Calculated properties

Q: What does HSE06 give for triclinic VO2 [P1]?
A: The computed Eg^dir is 1.94 eV.

Q: What does r²SCAN+U+rVV10 give for InTi2Br8 [C2/m]?
A: The computed Eg^dir is 0.70 eV.

Task: estimate the r²SCAN0 result for KNO3 phase II.
Answer: computed Eg^dir 6.26 eV

Q: What does HSE06 give for rhombohedral Sc2GeTe4 [R-3m]?
A: The computed Eg^dir is 1.53 eV and the computed band gap with SOC is 1.13 eV.

Experiment gives CuSiO3·H2O (R-3) a band gap of 3.8 eV (rhombohedral dioptase, hexahydrate, powder, 300 K, UV-VIS reflectance).
Task: estimate the r²SCAN+U result for CuSiO3·H2O [R-3].
Answer: computed Eg^dir 2.70 eV

Task: estimate the HSE06 result for triclinic C18H15NO3 [P-1].
Answer: computed Eg^dir 3.36 eV and computed band gap with SOC 3.36 eV

When ZrO2 (P42/nmc) is measured, the density is 6.1 g/cm³ (tetragonal, high-temperature form). When ZrO2 (tetragonal, P42/nmc) is measured, the smallest direct gap is 5.87 eV (film, nanostructure, 5 nm layers in Al2O3 nanolaminate, Al2O3 absorption subtracted, optical transmission and reflection).
Q: What does HSE06 give for tetragonal ZrO2 [P42/nmc]?
A: The computed Eg^dir is 5.84 eV, the calculated density is 6.11 g cm⁻³ and the ΔE vs. competing phases is 33 meV atom⁻¹.

Task: estimate the HSE06 result for orthorhombic SrYAgS3 [Cmcm].
Answer: computed Eg^dir 2.87 eV

Task: estimate the r2SCAN result for orthorhombic CsPr(SO4)2 [Pnna] (remark: 4f levels left out).
Answer: computed Eg^dir 6.09 eV

Q: What does HSE06 give for trigonal LiTiSCl3 [P-3]?
A: The computed Eg^dir is 1.32 eV.

Q: What does r²SCAN+rVV10 give for Cs3NpCl6 [C2/m]?
A: The computed Eg^dir is 1.91 eV and the computed band gap with SOC is 1.83 eV.

Q: What does HSE06 give for trigonal ordered Sn0.75Si0.25O2 [P3221]?
A: The computed Eg^dir is 3.90 eV.

Task: estimate the HSE06 result for monoclinic MgV4O8 [C2].
Answer: computed Eg^dir 2.08 eV

Task: estimate the r2SCAN result for ZnInGaSe2S2 [C2].
Answer: computed Eg^dir 2.01 eV

Task: estimate the r²SCAN+U result for NaLi3Ni4F12 [Im-3].
Answer: computed Eg^dir 5.20 eV

Task: estimate the HSE06 result for MgHgF6 [R-3].
Answer: computed Eg^dir 2.94 eV and computed band gap with SOC 2.39 eV

Task: estimate the HSE06 result for monoclinic Rb2GeW3O12 [C2].
Answer: computed Eg^dir 4.29 eV, computed band gap with SOC 4.19 eV and computed direct gap Eg,dir with spin-orbit coupling included 4.26 eV

Q: What does HSE06 give for EuH2SiO4 [I-42d]?
A: The computed Eg^dir is 3.01 eV.

Q: What does HSE06 give for triclinic PtC8H12S4 [P-1]?
A: The computed Eg^dir is 0.67 eV, the computed band gap with SOC is 0.69 eV and the computed direct gap Eg,dir with spin-orbit coupling included is 0.69 eV.

Task: estimate the HSE06 result for monoclinic C8H6Br2HgN4 [P21/c].
Answer: computed Eg^dir 3.17 eV, computed band gap with SOC 3.09 eV and computed direct gap Eg,dir with spin-orbit coupling included 3.13 eV

Q: What does HSE06 give for monoclinic Fe3(HPO4)4·4H2O [P21/c]?
A: The computed Eg^dir is 1.85 eV.

Q: What does HSE06 give for orthorhombic TlMnUS3 [Cmcm]?
A: The computed Eg^dir is 0.62 eV.

Q: What does HSE06 give for Sr3CaF8 [I4/mmm]?
A: The computed Eg^dir is 9.05 eV and the computed band gap with SOC is 9.05 eV.

Task: estimate the HSE06 result for tetragonal Tl2CaFeF6 [I4/mmm].
Answer: computed Eg^dir 2.51 eV and computed band gap with SOC 2.22 eV